Computed values

Task: estimate the r2SCAN result for NpIr2Si2 (P4/nmm).
Answer: Drude plasma frequency 3.22 eV, Fermi velocity v_F (rms) 3.66 ×10⁵ m/s, ρ_0 × λ 18.5 ×10⁻¹⁶ Ω m², lowest plasma frequency ω_p 2.10 eV, ω_p,max 3.66 eV and ρλ product along the best axis 14.8 ×10⁻¹⁶ Ω m²

Q: What does r2SCAN give for orthorhombic Hf2Ni3As3 (Pnma)?
A: The formation energy per atom is -0.76 eV atom⁻¹.

Task: estimate the HSE06 result for Fe(i) migration in BN (zinc-blende, neutral charge state, unpaired electrons: 2) (remark: this method missed its lab check).
Answer: migration energy barrier for 3D percolation 0.99 eV

Task: estimate the LDA result for a neutral Ga-on-Ti antisite (site 2 of 3) in Ti5VGa6 (Immm) (36-atom cell, from the pure elements) (remark: doubtful: it includes the strain energy of another functional's geometry).
Answer: defect formation energy 0.83 eV

Q: What does r2SCAN+U give for triclinic PbFe2(P2O7)2 (P-1)?
A: The zz component of the Pb electric-field-gradient tensor in its principal axis system is 22.7 ×10²¹ V/m² and the η of the EFG at Pb is 0.64.

Task: estimate the HSE06 result for K3In2Br5 (I4/mmm) (+1.12% shear strain between [110] and [001]).
Answer: lowest Γ-point phonon frequency excluding acoustic modes (imaginary reported as negative) 16.17 cm⁻¹

Task: estimate the r2SCAN with HSE06 band edges result for Be on Al's site in AgAlO2 (Pna21) (remark: further charges may be stable).
Answer: ZPL position for electron capture by a center of charge 0 1.07 eV, Franck–Condon shift for electron capture at charge 0 0.99 eV, avg. phonon energy (e⁻ capture at q = 0) 48 meV, Huang–Rhys factor (lower bound) for electron capture in the 0 charge state 20.7 and classical barrier for nonradiative electron capture in the 0 charge state 0.00 eV

Q: What does HSE06 with spin–orbit coupling give for the Zn0.5625Mg0.4375S0.3125Se0.6875/AlSb0.3125P0.6875 heterojunction, (110) orientation, at the in-plane lattice constant of AlSb0.3125P0.6875 (remark: this method failed a lab check: barrier for electrons)?
A: The electron barrier from the first layer into the second layer is -0.127 eV.

Q: What does r2SCAN give for hexagonal Mg2LaHgP3 (P63/mmc) (ε_[11-20] = +2.4%, uniaxial)?
A: The lowest Γ-point phonon frequency excluding acoustic modes (imaginary reported as negative) is 23.08 cm⁻¹.

Q: What does HSE06 give for Na3Nd2YS6 (C2/m) (remark: 4f levels left out)?
A: The calculated E_gap is 3.14 eV.

Task: estimate the r2SCAN+rVV10 result for Cd2Sn2SbAs3 (C2) (at 300 K).
Answer: κ_L along a 5.4 W/m-K, LTC along the b-axis 5.2 W/m-K and c-axis phonon thermal conductivity k_ph 5.7 W/m-K

Task: estimate the r2SCAN+rVV10 result for tetragonal PdInSb (P42/mmc).
Answer: modulus of elasticity in shear 23 GPa and Young's modulus (Y) 65 GPa

Task: estimate the r2SCAN result for CaZr2Ir2 (I4/mmm).
Answer: reflectance trough wavelength 390 nm and reflectivity at the dip 37 %

Task: estimate the r2SCAN+rVV10 shifted to the HSE06 gap result for triclinic C11H16Cl2N2OPdS (P-1).
Answer: photon energy hν at the 1 per micron onset of direct absorption 3.55 eV, calculated absorption onset energy minus bandgap 0.03 eV, photon energy hν at the 10 per micron onset of direct absorption 3.57 eV, α_direct at λ = 589 nm 0.00 per μm and ideal solar conversion efficiency of a 0.5 micron thick PV cell without phonon-assisted absorption 1.1 %

Q: What does r2SCAN+rVV10 with HSE06 band edges give for a MgF2(101)/LaFeO3(110) heterostructure?
A: The hole barrier from the film into the substrate is -3.29 eV and the electron barrier from the substrate into the film is 2.68 eV.

Q: What does r2SCAN give for trigonal BaGeIrO6 (P312) (T = 300 K)?
A: The κ_L along a in a single 100 nm grain is 4.9 W/m-K, the κ_L along b in a single 100 nm grain is 4.9 W/m-K and the phonon thermal conductivity in the c direction inside one 100 nm grain is 2.3 W/m-K.

Task: estimate the HSE12s+SOC result for the (110) surface of ScZrZn2 (Fm-3m) (4.7 Å film).
Answer: calculated E_gap 0.00 eV

Q: What does r2SCAN+U give for monoclinic Mg3FeO4 (P21/m)?
A: The averaged Mg self-IFC is 186 N/m, the averaged Fe self-IFC is 167 N/m and the averaged O self-IFC is 184 N/m.

Q: What does r2SCAN give for GdSi2 on Ge(110)?
A: The specific interface energy γ_i is -0.259 J m-2.

Task: estimate the r2SCAN+rVV10 result for Fm-3m Pt(111) on R-3m AgInO2(01-12) (remark: this method failed a lab check: work of separation).
Answer: work of interfacial separation 1.67 J m-2

Q: What does PET-OMat-S (machine-learned potential) give for orthorhombic KCuS (Pnma)?
A: The arithmetic mean of the Voigt and Reuss shear moduli is 5.52 GPa, the VRH Young's modulus is 14.98 GPa, the ν (Hill average) is 0.357, the longitudinal wave velocity of the polycrystalline aggregate is 3.155 km s⁻¹, the aggregate shear-wave velocity V_S is 1.488 km s⁻¹ and the θ_D from the mean sound velocity is 160.6 K.

Task: estimate the optB88-vdW result for cubic ZrFe5 (F-43m) (under an applied pressure of 5 GPa).
Answer: volume 12.7 Å3/atom

Q: What does BLYP give for Co3Ni2GeSi4 (Amm2)?
A: The D(E) averaged from about 0.2 eV below to about 0.2 eV above E_F is 0.637 states/eV per atom.

Q: What does r2SCAN+rVV10 give for RhTe(10-10)/Ag(110)?
A: The work of interfacial separation is 1.51 J m-2, the shortest interatomic distance across the interface is 2.81 angstrom and the work function difference (film minus the substrate) is 0.58 eV.

Q: What does r2SCAN+rVV10 and r2SCAN give for monoclinic Cs2UO2Br4 (P21/c)?
A: The strongest IR peak position is 916 cm⁻¹, the I_IR of the strongest band is 514 km/mol, the sum of IR intensities is 1305 km/mol and the ω_LO,max is 933 cm⁻¹.

Q: What does r2SCAN+rVV10 give for amorphous Si0.95Al0.05O0.907N0.712 (remark: a learned potential made the glass)?
A: The harmonic heat capacity at 500 K is 0.965 J/g·K and the harmonic heat capacity at 600 K is 1.03 J/g·K.

Task: estimate the r2SCAN result for orthorhombic Y3ScS4 (Cmmm).
Answer: imaginary dielectric function ε_2 (interband only) at 0.5 eV 9.1, imaginary dielectric function ε_2 (interband only) at 0.75 eV 3.4, imaginary dielectric function ε_2 (interband only) at 1 eV 2.3, imaginary dielectric function ε_2 (interband only) at 1.25 eV 2.0, imaginary dielectric function ε_2 (interband only) at 1.5 eV 1.7 and imaginary dielectric function ε_2 (interband only) at 2 eV 1.3

Task: estimate the HISS result for orthorhombic MgGeZn3O5 (Imm2) (lattice parameters set to MgCdZn3O5 values).
Answer: calculated E_gap 1.35 eV

Q: What does r2SCAN give for monoclinic ordered MgGeAs1.5P0.5 (C2) (T = 300 K)?
A: The κ_L along a is 15 W/m-K, the LTC along the b-axis is 14 W/m-K and the c-axis phonon thermal conductivity k_ph is 14 W/m-K.

Task: estimate the r2SCAN+D3(BJ) result for rhombohedral SrCdAsI (R-3m) (ε_biax = +2% in the (0001) plane).
Answer: lowest Γ-point phonon frequency excluding acoustic modes (imaginary reported as negative) 28.72 cm⁻¹

Task: estimate the HSE06 result for SnPb4Se4Te (R3m).
Answer: calculated E_gap 0.58 eV
Experiment gives SnPb4Se4Te (alloy, Fm-3m) a band gap of 0.14 eV (300 K, handbook value).

Q: What does r2SCAN give for hexagonal TmCuGe (P63/mmc)?
A: The modulus of elasticity in shear is 63.0 GPa, the Young's modulus (Y) is 157 GPa, the Poisson ratio is 0.24, the density is 9.25 g/cm^3, the modulus of hydrostatic compression is 96.3 GPa and the universal elastic anisotropy (A_U) is 0.40.